First-principles data

1. U2(PO4)3 (Cc): r2SCAN+U saturation magnetic polarisation J$_s$ 0.12 T
2. ZnCr3(SO4)6 (R3): DFT (r2SCAN) saturation magnetic polarisation J$_s$ 0.22 T, P(E$_F$) 100 %
3. perovskite YTiO$_3$: r2SCAN+U saturation magnetic polarisation J$_s$ 0.20 T [experiment: saturation moment per atom = 0.16 μB (orthorhombic GdFeO3-type perovskite, single crystal, magnetometry)]
4. trigonal La$_6$Co$_2$Ir (P-31m): r2SCAN+rVV10 saturation magnetic polarisation J$_s$ 0.021 T, P(E$_F$) 8 %
5. Ca2CeBr6 (C2/m): r2SCAN+rVV10 saturation magnetic polarisation J$_s$ 0.078 T
6. tetragonal Co$_2$NiIr (I-4m2): DFT (r2SCAN) saturation magnetic polarisation J$_s$ 1.37 T, P(E$_F$) -44 %
7. orthorhombic MnGa$_2$PuO$_8$ (Cmmm): DFT (r2SCAN) saturation magnetic polarisation J$_s$ 0.45 T
8. PtCrHfO6 (P42nm): DFT (r2SCAN) saturation magnetic polarisation J$_s$ 0.24 T
9. Ti2MnFeIr2Al2 (P-4m2): DFT (r2SCAN) saturation magnetic polarisation J$_s$ 0.22 T, P(E$_F$) -26 %
10. LiCeF4 (I41/a): r2SCAN+U saturation magnetic polarisation J$_s$ 0.14 T
11. SrFe12O19 (P63/mmc): r2SCAN+U saturation magnetic polarisation J$_s$ 0.67 T [experiment: saturation magnetisation = 0.478 T (magnetoplumbite (M-type), 298 K)]
12. Ni2MnGe (Cmcm): DFT (r2SCAN) saturation magnetic polarisation J$_s$ 1.00 T, P(E$_F$) 30 %
13. triclinic Sr$_2$Pt$_7$O$_{18}$ (P-1): DFT (r2SCAN) saturation magnetic polarisation J$_s$ 0.15 T, P(E$_F$) -87 %
14. tetragonal PuSF (P4/nmm): DFT (r2SCAN) saturation magnetic polarisation J$_s$ 1.10 T, P(E$_F$) 100 %
15. monoclinic Ca$_2$YTcO$_6$ (P2$_1$/c): DFT (r2SCAN) saturation magnetic polarisation J$_s$ 0.18 T
16. rhombohedral Na$_2$InPuBr$_6$ (R3): r2SCAN+U saturation magnetic polarisation J$_s$ 0.17 T